Computed values

According to HSE06@PBE, Ga₂AlP₃ in I-4m2 has a calculated energy band gap of 2.26 eV.
According to GW (G0W0@PBE), InAlP2 in P3m1 (+1% biaxial strain in the (0001) plane, other dimensions held) has a calculated minimum vertical band gap of 1.860 eV. When Al0.5In0.5P (alloy, F-43m) is measured, the smallest direct gap is 2.69 eV (film, 5 K).
At the DFT (PBE) level, the (110) surface plane of lithium antimonide in Fm-3m (6.9 Å thin film) shows a surface ionisation energy of 4.08 eV. In experiments on Li3Sb (α, Na3As type, P63/mmc), the surface ionisation energy is 3.9 eV (photoemissive threshold).
According to r2SCAN meta-GGA, Cs₂PdBi₂ in Cmcm has an optical dielectric constant of 9.05.
According to DFT (PBE), NaRhO2 in R-3m (on the lattice of CuRhO2) has a lowest zone-center optical phonon frequency (negative if imaginary) of -187.7 1/cm.
According to r2SCAN meta-GGA, LaCeTaO₆ in P321 has a mass density of 7.24 g/cm3, an energy relative to competing phases of 33 meV/atom and a cohesive energy E_c of 7.21 eV atom⁻¹.
According to r2SCAN meta-GGA, MgPb₃Se₄ in Pm-3m has an atomic volume of 27.7 Å³/atom.
According to VASP (PBEsol), B-doped Si with a doping level of 10^18.7 cm⁻³ and a growth temperature of 450 °C has a log10 of the hole concentration in cm⁻³ of 18.70, a log₁₀(solubility/cm⁻³) of 18.07 and a supersaturation Δμ of 0.112 eV.
According to HSE06 hybrid DFT, RbK₂(TeO₃)F in Cm has a calculated energy band gap of 5.18 eV.
According to r2SCAN meta-GGA, RbBe₂F₅ in P321 has a formation energy from the elements of -3.43 eV atom⁻¹.
At the r²SCAN+rVV10 level, Tl₂Ba₃I₈ in P1 shows a net spin moment of 0.00 Bohr magnetons per atom.
At the DFT (PBE) level, Mo₆NiSe₈ in R-3 shows a net spin moment of 0.03 Bohr magnetons per atom.
According to spin-polarised G0W0@HSE06 (with PBEsol+U's spin-orbit coupling added), Zn2FeO3 in I-4m2 (start: HSE06) has a HSE06+G0W0 band gap with spin-orbit coupling of 1.46 eV, an exchange splitting of the conduction band minimum from G0W0 on top of HSE06 including spin-orbit coupling of 0.00 eV and an energy of the lowest unoccupied d state above the CBM (G0W0 on HSE06, with SOC) of 3.19 eV.
At the DFT (PBE) level, rubidium hexafluoroniobate in R3m shows a mass density of 1.83 g/cm3, an energy relative to competing phases of 35 meV/atom and a cohesive energy E_c of 4.99 eV atom⁻¹.
At the HSE06 hybrid DFT level, rutile GeO2 in P42/mnm shows a calculated E_g^dir of 3.74 eV. When it is measured, the band gap is 4.68 eV (rutile, 10 K, optical absorption).
At the PBE0@PBE level, the (11-20) surface plane of ordered Cd₀.₅Zn₀.₅Te in P3m1 (6.6 Å thin film) shows a calculated energy band gap of 3.38 eV.
At the r2SCAN meta-GGA level, MgCrN2 in P63/mmc shows an atomic volume of 8.7 Å³/atom.
According to r²SCAN+rVV10, SiBr2Cl4 in P1 (gap: HSE06, wavelength: 360, thickness: 500) has a calculated Kane parameter E_p for the transition across the lowest direct bandgap of 2.00 eV.
According to HSE06 hybrid DFT, CsLaTiO₄ in P2₁ has a calculated E_g^dir of 5.46 eV, a mass density of 4.15 g/cm3 and an energy relative to competing phases of 52 meV/atom.
According to r2SCAN meta-GGA, Sc₃AlO₆ in R-3 has a Fröhlich electron–LO-phonon coupling constant α for the conduction band of 3.86, an E_b of the large electron polaron of 365.6 meV, a Fröhlich hole–LO-phonon coupling constant α of 3.63, a large hole polaron binding energy of 342.2 meV and an electronic dielectric constant used for the polaron calculation of 4.01.
According to DD-r²SCANH with spin-orbit coupling, PbBeO₂ in C222₁ has a DD-r2SCANH minimum direct gap minus fundamental gap of 0.00 eV.
At the r2SCAN meta-GGA level, zinc-blende lithium bromide (remark: doubtful) shows an atomic volume of 24.8 Å³/atom. When LiBr (Fm-3m) is measured, the volume is 20.81 Å³/atom (diffraction).
According to r²SCAN+U+rVV10, Li₃GeVO₅ in C2/m has a net spin moment of 0.00 Bohr magnetons per atom.
According to r²SCAN+rVV10, Li₅NI₂ in Immm has a shear modulus μ of 15 GPa and a tensile modulus of 38 GPa.
According to DFT (PBE), Al2In2AsSb3 in Cmm2 (remark: doubtful: it includes the strain energy of another functional's geometry) has an enthalpy of mixing ΔH_mix from the P-43m end members Al₄AsSb₃ and In₄AsSb₃ of 12.01 meV/atom.
At the r2SCAN meta-GGA level, TiNbNi₂P₁₆ in P312 shows an atomic volume of 15.3 Å³/atom.
At the PET-MAD-S 1.6+D3(BJ) (machine-learned potential) level, the (010) surface plane of Li₃Zn₂SbO₆ in C2/m (13.4 Å thin film) shows a γ_surf of 1.40 J/m^2.
At the DFT-LDA level, ordered AlP₀.₅As₀.₅ in R3m shows a lowest zone-center optical phonon frequency (negative if imaginary) of 64.34 1/cm.
At the DFT (PBE) level, Ni₃S₈ in R-3 shows a mass density of 4.06 g/cm3, an energy relative to competing phases of 68 meV/atom, a cohesive energy E_c of 3.70 eV atom⁻¹ and a DOS at E_F of 0.65 per eV per atom.
At the LAK level, hexagonal diamond Si in P63/mmc shows a lowest zone-center optical phonon frequency (negative if imaginary) of 101.4 1/cm.
According to r2SCAN meta-GGA, Nb2O5 in I41/amd has a mass density of 4.56 g/cm3, an energy relative to competing phases of 17 meV/atom and a cohesive energy E_c of 6.74 eV atom⁻¹. Experiment gives Nb2O5 (phase not stated) a density of 4.55 g/cm³ and a cohesive energy of 6.79 eV per atom.
According to DFT (PBEsol), tetragonal strontium molybdate has a mass density of 4.755 g/cm3, an average nearest-neighbor distance ⟨d_NN⟩ of 1.908 Å, a lattice parameter a of 5.390 Å, a cell parameter along the c axis of 11.90 Å and a mean distance d_avg of the 8 nearest atoms from the Sr site of 2.579 Å. In experiments on it, the density is 4.662 g/cm³ (scheelite) and a = 5.38, c = 11.97 Å (scheelite type).